Simulation summary

Formula; Symmetry; Case; Functional; Remark; Magnetization M [Bohr magnetons per atom]; expt.
Bi7Ir3O18; Cm; -; DFT-r2SCAN; -; 0.0; -
intermetallic NbIrCoAl; P4_2/mmc; -; DFT-PBEsol; -; 0.4; -
LiMoO3; R3c; -; vdW-DF3-opt2; -; 0.0; -
NiGaSn; F-43m; -; DFT-r2SCAN; -; 0.0; -
intermetallic CrFe2Pd2; I4/mmm; 4.5 GPa; DFT-r2SCAN; doubtful; 0.6; -
Ba3Zn2Ge4 (barium zinc germanide); P-62m; -; DFT-r2SCAN; -; 0.0; -
YSc2Zr2; P4/mbm; -; DFT-r2SCAN; -; 0.0; -
Lu2Mn3NiGe4 (lutetium manganese nickel germanide); C222; -; v2-sregTM; -; 0.5; -
K2Li2TlHg2VS8; P222; -; DFT-r2SCAN; -; 0.0; -
V2WO6 (vanadium tungsten oxide); P4_2/mnm; -; DFT-HSE06; -; 0.0; -
Co6PtGe4 (cobalt platinum germanide); P3m1; -; PBEsol+SOC; -; 0.3; -
intermetallic Hf5Mn4Pd; P4/mmm; -; DFT-r2SCAN; -; 0.0; -
MnTeS2; R-3m; (0001) biaxial strain, ε = -1%; r2SCAN-L; -; 0.5; -
GaZr2MoN5 (gallium zirconium molybdenum nitride); P1; -; DFT-r2SCAN; -; 0.0; -
intermetallic Ni3Pd; I4/mmm; -; DFT (LDA); -; 0.6; Ni0.75Pd0.25 (alloy, Fm-3m): saturation moment per atom 0.59 μB
C13H11FeN2O9; P-1; -; r2SCAN+rVV10; -; 0.0; -